DFT results

We ran LDA on CaMn2O8 (P-3m1) and found that its atomic volume is 13.3 Å³/atom.
We ran BLYP on KV2O4(IO3)3 (Ima2) and found that its atomic volume is 17.5 Å³/atom. Measurements on KV2O4(IO3)3 (Ima2) find a volume of 15.30 Å³/atom (293 K, diffraction).
We ran HSEsol on ordered CoGa0.75Al0.25 (R-3m) and found that its atomic volume is 11.0 Å³/atom.
We ran r²SCAN on CmIrO4 (P21/c) and found that its atomic volume is 12.7 Å³/atom.
We ran r²SCAN on HfNi6Si4 (P-6m2) and found that its atomic volume is 11.9 Å³/atom.
We ran r²SCAN on a random alloy of Ni3Pt0.75Al0.25 (Pm-3m) and found that its atomic volume is 11.7 Å³/atom.
We ran r²SCAN on CrGe2 (P6222) and found that its atomic volume is 13.6 Å³/atom.
We ran r²SCAN on YMg4Ru (Cmmm) and found that its atomic volume is 21.5 Å³/atom.